{"formula": "PbCd2SSe2", "sg": "Imm2", "xc": "PET-OMat-S (machine-learned potential)", "volume per atom [Å3/atom]": 31.9}
{"formula": "monoclinic BeSnPSb", "sg": "Cc", "xc": "r²SCAN", "volume per atom [Å3/atom]": 23.7}
{"formula": "Rh2B", "sg": "Pnma", "xc": "r²SCAN", "volume per atom [Å3/atom]": 11.5}
{"formula": "triclinic Li3Cu3In6Sn2S14", "sg": "P1", "xc": "r2SCAN+rVV10", "volume per atom [Å3/atom]": 22.3}
{"formula": "scheelite ScVO4", "case": "+0.75% biaxial strain in the (001) plane", "expt.": "unstrained ScVO4 (I41/amd): volume = 11.72 Å³/atom (diffraction)", "xc": "vdW-DF2", "volume per atom [Å3/atom]": 11.3}
{"formula": "monoclinic RaSrP6", "sg": "Cm", "xc": "r²SCAN", "volume per atom [Å3/atom]": 24.4}
{"formula": "orthorhombic Cs2RbPuO5", "sg": "Immm", "xc": "r2SCAN+U", "volume per atom [Å3/atom]": 21.3}
{"formula": "monoclinic In5Ga3P8", "sg": "C2/m", "xc": "r²SCAN", "volume per atom [Å3/atom]": 19.3}
{"formula": "orthorhombic CsCdZn3As3", "sg": "Pmm2", "xc": "r2SCAN+rVV10", "volume per atom [Å3/atom]": 24.0}
{"formula": "Rb3Ag3Sb2", "sg": "R-3m", "xc": "r²SCAN", "volume per atom [Å3/atom]": 34.0}
{"formula": "Ca4As2HBr", "sg": "R-3m", "xc": "rSCAN", "volume per atom [Å3/atom]": 25.5}
{"formula": "Hf44WB90", "sg": "Cmmm", "xc": "r²SCAN", "volume per atom [Å3/atom]": 9.8}
{"formula": "BaCuBiAs", "sg": "P4/nmm", "xc": "r2SCAN+rVV10", "volume per atom [Å3/atom]": 27.2}
{"formula": "CsK2Ac3Te6", "sg": "C2/m", "xc": "GGA-PBEsol", "volume per atom [Å3/atom]": 41.8}
{"formula": "monoclinic K2SiF2Cl4", "sg": "C2/m", "xc": "r²SCAN", "volume per atom [Å3/atom]": 22.7}
{"formula": "monoclinic Bi4O5F2", "sg": "P21", "xc": "r²SCAN", "volume per atom [Å3/atom]": 17.9}
{"formula": "Al5As4Sb", "sg": "I-4", "xc": "vdW-DF2", "volume per atom [Å3/atom]": 26.2}
{"formula": "PtSnOsTe2S", "sg": "P21", "xc": "r²SCAN", "volume per atom [Å3/atom]": 21.1}
{"formula": "orthorhombic Ga3Al2Sb5", "sg": "Imm2", "xc": "PET-OMat-S (machine-learned potential)", "volume per atom [Å3/atom]": 30.1}
{"formula": "Zn2InGa4", "sg": "Immm", "xc": "r²SCAN", "volume per atom [Å3/atom]": 18.3}
{"formula": "hexagonal Hf2Mo3Si", "sg": "P63/mmc", "xc": "r²SCAN", "volume per atom [Å3/atom]": 17.2}
{"formula": "tetragonal Ba5SnI4", "sg": "I4/m", "xc": "r2SCAN+rVV10", "volume per atom [Å3/atom]": 43.2}
{"formula": "monoclinic Ac6P5", "sg": "C2/m", "xc": "r²SCAN", "volume per atom [Å3/atom]": 33.5}
{"formula": "tetragonal ZrVNi4Ga2", "sg": "P4/mmm", "xc": "PET-OMat-S (machine-learned potential)", "volume per atom [Å3/atom]": 13.2}